Calculated properties

monoclinic ZrCu in Cm by DFT-r2SCAN → resistivity times mean free path along worst axis 23.1 ×10⁻¹⁶ Ω m², spin polarisation of current 0.0 %
tetragonal TiTa₂Sn in P4/mmm by DFT-r2SCAN → states at Fermi level with spin-orbit coupling 0.76 per eV per atom
orthorhombic Fe₂ScO₂(BO₃) in Pbam by DFT-HSE06 → sizes of the largest moments within atomic spheres (Fe) 3.51 μB, sizes of the largest moments within atomic spheres (O) 0.12 μB
Ga(IO3)3 in P63 by DFT-r2SCAN → non-polar reference's energy above the crystal 461 meV/atom
tetragonal Pt₂AgAu in P4mm by DFT-r2SCAN → electrons per atom (filled shells, Pt 5d) 9.1, band centre from the Fermi level (filled shells, Pt 5d) -2.86 eV, electrons per atom (filled shells, Ag 4d) 9.8, band centre from the Fermi level (filled shells, Ag 4d) -4.38 eV, electrons per atom (filled shells, Au 5d) 9.7, band centre from the Fermi level (filled shells, Au 5d) -4.22 eV
orthorhombic Zn₂BeO₃ in Imm2, vacancy on the O sublattice (V_O), 2b position, fractional coordinates 0, 0.5, 0.3, optimal growth conditions for forming the defect by r2SCAN with HSE06 band edges (remark: further charges may be stable) → formation energy with Fermi level in mid gap 0.76 eV
rhombohedral Al₃O₃(PO₄) in R3m, T/K = 600 by DFT-r2SCAN → cubic forces at classical thermal displacements percent of harmonic 18, four phonon percent of heat carrying phonons scattering 21, tunnelling percent of conductivity 13
orthorhombic La₃P₂Se in Immm by r2SCAN+rVV10 → plasma frequency 3.68 eV, rms Fermi velocity 6.96 ×10⁵ m/s, resistivity times mean free path 25.6 ×10⁻¹⁶ Ω m², lowest plasma frequency 3.45 eV, highest plasma frequency 3.84 eV, resistivity times mean free path along best axis 23.9 ×10⁻¹⁶ Ω m²
tetragonal Mn₃PtH in P-4m2 by DFT-r2SCAN → volume 12 Å³ per atom
hexagonal TcClF₃ in P6₃/m by r2SCAN+rVV10 → volume 17 Å³ per atom
tetragonal Zr₃SiO₈ in I-42m by vdW-DF → calculated band gap 3.9 eV
tetragonal RbCuBr₃ in I4/mmm by r2SCAN+U+rVV10 → interband ε2 (0.5 eV) 22, interband ε2 (0.75 eV) 24, interband ε2 (1 eV) 9.1, interband ε2 (1.25 eV) 5.3, interband ε2 (1.5 eV) 4.4, interband ε2 (2 eV) 2.6
rock-salt strontia by MS2 → volume 17 Å³ per atom [experiment: volume = 17.01 Å³/atom (diffraction)]
orthorhombic ZrGeTe₄ in Cmc2₁, mobile electrons by r2SCAN+SOC (remark: The undoped crystal's own electrons and holes change the coefficient by 10 μV/K or more up to 10¹⁹ per cm³ at 600 K and up to 10¹⁹ at 900 K, and the second set's often at heavier doping and lower temperature too. Those values hang on the gap, and on giving electrons and holes the same relaxation time. r2SCAN usually makes a gap too narrow. HSE06 gives these bands a gap of 0.62 eV) → Seebeck coefficient at 600 K (doping 1e+18 per cm³) -242 μV/K, Seebeck coefficient at 600 K (doping 1e+19 per cm³) -366 μV/K, Seebeck coefficient at 600 K (doping 1e+20 per cm³) -197 μV/K, Seebeck coefficient at 600 K (doping 1e+21 per cm³) -62 μV/K
2H-copper scandium oxide, Cl-on-O substitution (Cl_O), in the growth limit that most favours this defect by r2SCAN with HSE06 band edges (remark: further charges may be stable) → formation energy with Fermi level at valence band top (charge +1) 1.05 eV, formation energy with Fermi level at valence band top (charge 0) 3.73 eV, formation energy with Fermi level at valence band top (charge -1) 6.34 eV
monoclinic Rb₂CrNp₂S₆ in C2/m by DFT-HSE06 → calculated band gap 0.0 eV
tetragonal Nd₂NiRh₃Ge₄ in P-4m2, (102)-oriented surface, non-spin-polarized by DFT-r2SCAN → surface energy 1.4 J/m²
monoclinic Fr₂PuTe₃ in C2/m by r2SCAN+rVV10 → energy above hull 101 meV/atom, density 6.55 g/cm³, formation energy with spin-orbit coupling -1.205 eV/atom
orthorhombic La₃Mn₄Sn₄ in Immm by DFT-r2SCAN → electrons per atom (filled shells, La 5d) 2.3, band centre from the Fermi level (filled shells, La 5d) -2.22 eV, electrons per atom (filled shells, La 4f) 0.2, band centre from the Fermi level (filled shells, La 4f) -1.54 eV, electrons per atom (filled shells, Mn 3d) 5.5, band centre from the Fermi level (filled shells, Mn 3d) -3.40 eV
monoclinic Mg₄ZnO₅ in C2/m, Sm-on-Zn substitution (Sm_Zn), in the growth limit that most favours this defect by r2SCAN with HSE06 band edges (remark: further charges may be stable) → formation energy with Fermi level at valence band top (charge +1) -0.84 eV
orthorhombic CsKSnO₃ in Cmcm by DFT-r2SCAN → energy above hull 7 meV/atom, cohesive energy 3.99 eV/atom, density 4.73 g/cm³, formation energy with spin-orbit coupling -1.771 eV/atom
a-(Zr₀.₅₃Hf₀.₄₇)O₂ by r2SCAN+rVV10 (remark: a learned potential made the glass) → harmonic heat capacity (500 K) 0.407 J/(g K), harmonic heat capacity (600 K) 0.421 J/(g K)
rhombohedral antimony tritelluride by DFT-PBEsol → elastic constant C33 45.7 GPa, elastic constant C44 32.9 GPa, elastic constant C66 30.4 GPa
trigonal Rb₂KAt₃ in P-3m1 by r2SCAN+SOC → valence spin splitting 0.00 meV, valence spin splitting coefficient α 0.00 eV Å, conduction spin splitting 0.00 meV, conduction spin splitting coefficient α 0.00 eV Å